DFT results

At the r2SCAN meta-GGA level, hexagonal beryllium nitride (Be3N2) (space group P6_3/mmc) shows a volume per atom of 6.8 Å^3/atom. In the lab, Be3N2 (Ia-3) shows a volume of 6.75 Å³/atom (diffraction).
At the MACE-MPA-0 (machine-learned potential) level, tetragonal CaLaSe2 (space group P4/mmm) shows a volume per atom of 27.5 Å^3/atom.
At the r²SCANh level, monoclinic Na5Cu3Ti4O12 (space group C2/m) shows a volume per atom of 11.3 Å^3/atom.
At the r2SCAN meta-GGA level, orthorhombic Ti2TaWB4 (space group Pmm2) shows a volume per atom of 10.5 Å^3/atom.
At the EAM (force field) level, cubic nickel monoaluminide (NiAl) (space group P2_13) shows a volume per atom of 14.2 Å^3/atom. Experiment gives NiAl (Pm-3m) a volume of 11.96 Å³/atom (diffraction).
At the r2SCAN meta-GGA level, trigonal Au4In3Sb3 (space group P3m1) shows a volume per atom of 24.2 Å^3/atom.
At the r²SCAN+U level, monoclinic Na2MnCr2O6 (space group C2/m) shows a volume per atom of 10.9 Å^3/atom.
According to r2SCAN meta-GGA, orthorhombic CaLaPd2 (space group Amm2) has a volume per atom of 24.4 Å^3/atom.